Calculated properties

| compound | space group | system | functional | remark | result | measured |
|---|---|---|---|---|---|---|
| CuMnHfSe4 | Imma | - | r2SCAN | - | nearest neighbours (Cu–Se) 2.38 Å; nearest neighbours (Mn–Se) 2.61 Å; nearest neighbours (Hf–Se) 2.66 Å | - |
| C15H9BrCl2O | P-1 | - | r2SCAN + spin-orbit coupling | - | r2SCAN gap with the coupling 2.23 eV | - |
| C16H14N2OS | P21 | - | r2SCAN+rVV10 | - | nearest neighbours (C–H) 1.08 Å; nearest neighbours (C–N) 1.16 Å; nearest neighbours (C–O) 1.21 Å; nearest neighbours (C–C) 1.37 Å; nearest neighbours (C–S) 1.74 Å | - |
| Zn2MgS2Te (100) | Imm2 | d_slab = 6.0 Å | HSE06 | - | surface energy 0.4 J/m2 | - |
| Ge2S3Te | P3m1 | - | LDA | - | density of states within about 0.2 eV of the Fermi level 0.364 states/eV per atom | - |
| Pb2Rh3Ba | P6/mmm | - | r2SCAN | doubtful: it includes the strain energy of another functional's geometry | formation energy -0.3 eV/atom | - |
| Ga2Ca3P4 | C2/c | mobile electrons | r2SCAN + spin-orbit coupling | - | Seebeck coefficient at 300 K (doping 1e+18 per cm³) -542 μV/K; Seebeck coefficient at 300 K (doping 1e+19 per cm³) -352 μV/K; Seebeck coefficient at 300 K (doping 1e+20 per cm³) -208 μV/K; Seebeck coefficient at 300 K (doping 1e+21 per cm³) -99 μV/K | - |
| Ga2MgSe2S2 | R-3m | mobile electrons | r2SCAN + spin-orbit coupling | - | Seebeck coefficient at 300 K (doping 1e+18 per cm³) -280 μV/K; Seebeck coefficient at 300 K (doping 1e+19 per cm³) -112 μV/K; Seebeck coefficient at 300 K (doping 1e+20 per cm³) -35 μV/K | - |
| ZnAgCaGe2 | I-4m2 | - | r2SCAN | - | quadrupole coupling size (Ge) 19.5 MHz; highest NQR line (Ge) 3.24 MHz | - |
| PbY2At2 | R-3m | - | HSE06 | - | calculated band gap 0.4 eV | - |
| willemite (zinc silicate) | - | - | r2SCAN+rVV10 | - | formation energy -2.3 eV/atom | formation enthalpy -1636.7 kJ/mol, or -2.4233 eV/atom (298 K) |
| GdIrGe2 | Immm | - | r2SCAN | - | log moment slope with log volume 0.03; hydrostatic bulk modulus 131 GPa | - |
| Ba(SCN)Cl | P21/m | - | r2SCAN | - | distance to the next valence band 0.01 eV | - |
| D03 Mg3La | - | - | r2SCAN | - | bulk modulus 39 GPa | - |
| calcium selenogallate | Fddd | calcium antisite on the gallium site (CaGa), 32h site at (0.08, 0.3, 0.25) | r2SCAN with HSE06 band edges | further charges may be stable | emission width at 300 K (electron capture at charge 0) 0.41 eV | - |
| Mo5V3 | P4/mmm | (001) biaxial strain, ε = -0.5% | r2SCAN | - | density of states within about 0.2 eV of the Fermi level 0.544 states/eV per atom; energy relative to the unstrained cell 1.011 meV/atom; mean in-plane stress, positive in tension -2.378 GPa | - |
| Ti2SSe3 | Pm | +3% [100] uniaxial strain | rVV10 | - | lowest optical phonon at the zone centre (negative if imaginary) -86.24 cm⁻¹ | - |
| Cr2FeBiO8 | C2/m | - | r2SCAN+U | - | electrons per atom (filled shells, Bi 6s) 1.0; band centre from the valence band top (filled shells, Bi 6s) -9.70 eV; electrons per atom (filled shells, Bi 6p) 1.0; band centre from the valence band top (filled shells, Bi 6p) -5.03 eV; electrons per atom (filled shells, Fe 3d) 5.6; band centre from the valence band top (filled shells, Fe 3d) -5.99 eV | - |
| Al2Cu2Se2TeS | P1 | - | HSE12 | - | electron effective mass 0.22 m_e | - |
| InCo2Zr2 | P4/mbm | - | r2SCAN | - | formation energy -0.3 eV/atom | - |
| copper | Fm-3m | - | r2SCAN+rVV10 | - | density 9.34 g/cm³; cohesive energy 4.13 eV/atom; states at Fermi level 0.283 per eV per atom | density 8960 kg/m³, or 8.96 g/cm³ (at STP), cohesive energy 3.51 eV per atom (with the zero-point energy taken out) |
| HgBaSe2 | Pmc21 | interstitial hydrogen (H_i) | DD-RSH-CAM | - | transition level above valence band (+1/-1) 1.50 eV; transition level below conduction band (+1/-1) 0.40 eV | - |
| BaMg3TiN4 | Cm | Mg on Ba's site | r2SCAN with HSE06 band edges | - | emission width at 300 K (hole capture at charge -1) 0.51 eV | - |
| Al2ZnLaSi | I4mm | - | r2SCAN | - | elastic constant (C11) 121 GPa; elastic constant (C12) 60.8 GPa; elastic constant (C13) 68.4 GPa; elastic constant (C33) 127 GPa; elastic constant (C44) 57.5 GPa; elastic constant (C66) 58.0 GPa | - |